{"formula": "Zr3SSe5", "sg": "P3m1", "xc": "LDA", "lowest optical phonon frequency at Γ (imaginary shown as negative) [1/cm]": 23.14}
{"formula": "PtCs3H5", "sg": "P4/mbm", "case": "Au substituting for Pt, 1 in every 4 substituted", "xc": "PBEsol", "net magnetic moment of the simulation cell (spin only) [μB]": 0.986, "largest single-site spin moment (m_max) [μB]": 0.058}
{"formula": "tetragonal TeO2(100)/monoclinic Al2Ge2O7(100) stack", "xc": "r2SCAN+rVV10", "W_sep [J m⁻²]": 0.90, "smallest cross-interface atomic separation [Å]": 1.77, "dipole-induced potential shift at the interface [eV]": -2.06}
{"formula": "Cs2Mg2Zn6As3P3", "sg": "Fmm2", "case": "Fmm2 order with 47% unlike pairs", "xc": "r²SCAN", "V/N [Å³/atom]": 23}
{"formula": "Al2Ca5As6", "sg": "Pbam", "xc": "r²SCAN", "me* (DOS) [m_e]": 0.76, "effective density of states for electrons at T = 300 K [cm^-3]": 1.7e+19, "energy difference between the first and second conduction bands [eV]": 0.00, "valence-band hole effective mass [m_e]": 0.56, "effective hole mass for density of states calculations [m_e]": 2.4, "effective density of states for holes at T = 300 K [cm^-3]": 9.1e+19}
{"formula": "Rh6Mn5Sb", "sg": "Immm", "xc": "r²SCAN", "ρλ along the worst axis [×10⁻¹⁶ Ω m²]": 20.5, "transport spin polarization Pt [%]": 39}
{"formula": "Fe3Ti2Si", "sg": "P63/mmc", "xc": "r²SCAN", "avg. Im ε_inter for λ from 800 to 2500 nm": 48}
{"formula": "monazite-type VPrO4", "xc": "r²SCAN", "energy offset between the first and second valence bands [eV]": 0.00}
{"formula": "delafossite AgInO2", "sg": "R-3m", "xc": "BEEF-vdW", "calculated smallest valence-to-conduction band separation at the same k-point [eV]": 0.95, "lab value": "smallest direct gap = 3.0 eV (3-layer polytype, powder, diffuse reflectance)"}
{"formula": "Sr6Ni2RuO12", "sg": "C2/m", "xc": "r2SCAN+U", "average Bader volume of Sr [Å³]": 16.1, "average Bader volume of Ni [Å³]": 7.2, "average Bader volume of Ru [Å³]": 9.2, "average Bader volume of O [Å³]": 13.1}
{"formula": "Co8Pt3", "sg": "C2/m", "xc": "MEAM (force field)", "remark": "without LO-TO splitting", "highest-frequency Γ mode without LO–TO splitting [1/cm]": 250}
{"formula": "ScSi/BP(001)", "xc": "r²SCAN", "interfacial energy σ [J m⁻²]": 0.683}
{"formula": "GaN5O14", "sg": "C2", "case": "(40-1) facet", "xc": "r2SCAN+rVV10", "remark": "may be polar", "surface energy per unit area [J m⁻²]": 0.3}
{"formula": "AlAu5Mg", "sg": "P4/mmm", "case": "Mg 2p3/2 photoelectron line", "xc": "HSE06", "Fermi-referenced EB [eV]": 50.12}
{"formula": "GaInN2", "sg": "Pmc21", "xc": "r²SCAN", "root mean square displacement (RMSD) of In along the crystallographic a axis at 298 K [Å]": 0.065, "r.m.s. amplitude of vibration of indium parallel to the b axis at 298 K [Å]": 0.066, "r.m.s. amplitude of thermal vibration of In along the c-axis at T = 298 K [Å]": 0.069, "root mean square displacement (RMSD) of Ga along the crystallographic a axis at 298 K [Å]": 0.065, "r.m.s. amplitude of vibration of gallium parallel to the b axis at 298 K [Å]": 0.062, "r.m.s. amplitude of thermal vibration of Ga along the c-axis at T = 298 K [Å]": 0.063}
{"formula": "Ir7Zr3Si4", "sg": "C2/m", "xc": "r²SCAN", "total DOS at the Fermi energy calculated with SOC [per eV per atom]": 0.35, "cohesive energy with SOC [eV atom⁻¹]": 6.75}
{"formula": "Na2CaP4O12", "sg": "P4/nbm", "xc": "r²SCAN", "remark": "without LO-TO splitting", "highest-frequency Γ mode without LO–TO splitting [1/cm]": 1277}
{"formula": "Ag3MgSc4", "sg": "Pmmm", "xc": "r²SCAN", "ΔHf [eV atom⁻¹]": -0.2}
{"formula": "CuCo3Sc2", "sg": "R-3m", "xc": "r²SCAN", "principal component of the electric field gradient at the scandium site [×10²¹ V/m²]": -0.81, "electric field gradient asymmetry η at the scandium nucleus": 0.00, "Sc NQCC (absolute value) [MHz]": 4.32, "highest-frequency Sc NQR line [MHz]": 0.925, "principal component of the electric field gradient at the cobalt site [×10²¹ V/m²]": -1.60, "electric field gradient asymmetry η at the cobalt nucleus": 0.38}
{"formula": "SnCa3F2", "sg": "Cmcm", "case": "at 1 GPa", "xc": "HSE06", "photon energy at which the absorption coefficient reaches 10 μm⁻¹ [eV]": 1.883, "reflectance at 589 nm [%]": 49.47, "real part of the complex refractive index at 589 nm": 4.898, "absorption index k at 589 nm": 1.996, "real part of the complex refractive index at 193 nm": 0.933, "absorption index k at 193 nm": 1.295}
{"formula": "Sc4SeS2", "sg": "R-3m", "xc": "r²SCAN", "Sc–S nearest-neighbor distance [Å]": 2.55, "Sc–Se nearest-neighbor distance [Å]": 2.75}
{"formula": "HgCl", "sg": "I4/mmm", "xc": "r2SCAN+rVV10", "Hg 5d orbital occupancy per atom": 9.9, "centroid of the occupied Hg 5d PDOS (E_VBM = 0) [eV]": -5.32, "Cl 3p orbital occupancy per atom": 5.7, "centroid of the occupied Cl 3p PDOS (E_VBM = 0) [eV]": -2.20}
{"formula": "SrBaNF", "sg": "R3m", "xc": "r²SCAN", "static dielectric constant ε0": 20}
{"formula": "MnO", "sg": "P63mc", "case": "in the CdO lattice", "xc": "MACE-MPA-0 (machine-learned potential)", "lowest optical phonon frequency at Γ (imaginary shown as negative) [1/cm]": 59.75}